Computed values

Q: What does PBEsol give for monoclinic NiCaBa (space group No. 11) (uniaxial strain ε = -2% along [100])?
A: The calculated band gap is 0.00 eV.

Task: estimate the LDA result for a (100)-oriented surface of monoclinic Bi2AuPtBa (space group No. 11) (slab thickness = 10.0 Å).
Answer: calculated band gap 0.00 eV

Task: estimate the HSE06 result for tetragonal Au5SiSb (space group No. 123).
Answer: calculated band gap 0.00 eV

Q: What does TPSSh give for trigonal Al5InP6 (space group No. 156)?
A: The calculated band gap is 2.03 eV.

Q: What does MGGAC give for trigonal Ga3Cu2 (space group No. 164) (uniaxial strain ε = +1.5% along [0001])?
A: The calculated band gap is 0.00 eV.

Task: estimate the HSE06 result for Y8S11 (space group Cmcm).
Answer: calculated band gap 0.00 eV

Q: What does HSE06 give for In3O3N (space group R-3m)?
A: The calculated band gap is 1.34 eV.

In the lab, bulk BiSb3Te6 (alloy, R-3m) shows a band gap of 0.17 eV (FTIR absorption edge).
Q: What does HSE06 give for the (100) surface of BiSb3Te6 (space group Imm2) (8.7 Å film)?
A: The calculated band gap is 0.00 eV.

Q: What does rVV10 give for Ca2AuZn3 (space group R-3m)?
A: The calculated band gap is 0.00 eV.

Q: What does HSE06 give for tetragonal CdGeS2 (space group No. 123)?
A: The calculated band gap is 0.00 eV.

Q: What does HSE06 give for triclinic NiCo2Mn3P6O24 (space group No. 1)?
A: The calculated band gap is 1.69 eV.

Q: What does ωB97X give for trigonal Ga4TeS3 (space group No. 156) ((0001) in-plane biaxial strain of -1.5%)?
A: The calculated band gap is 4.97 eV.